DFT results

[PBE+D3] GeSiC2 (space group P-6m2, #187), uniaxially strained by -3% along [1-100]: volume = 15.3 Å³ per atom
[PET-OMAD-S (machine-learned potential)] fluorite-type BaF2, uniaxially strained by -1.5% along [110]: volume = 19.4 Å³ per atom [lab value: unstrained BaF2 (Fm-3m): volume = 19.86 Å³/atom (diffraction)]
[PET-OMat-S (machine-learned potential)] w-BN (space group P63mc, #186), (11-20) biaxial strain, ε = +1.6%: volume = 6.1 Å³ per atom [lab value: unstrained BN (F-43m): volume = 5.91 Å³/atom (diffraction)]
[r²SCAN+rVV10] Ge3Ir2Te3 (space group R-3, #148): volume = 22.6 Å³ per atom
[r2SCAN meta-GGA] YMgAl intermetallic (space group P-62m, #189): volume = 23.7 Å³ per atom
[HSEsol] Ag2PdCl6 (space group Fm-3m): volume = 22.0 Å³ per atom
[PET-OMat-S (machine-learned potential)] InAl2P2As (space group I-4m2): volume = 23.5 Å³ per atom
[rev-vdW-DF2] Zr2Te3Br (space group R3m, #160): volume = 29.1 Å³ per atom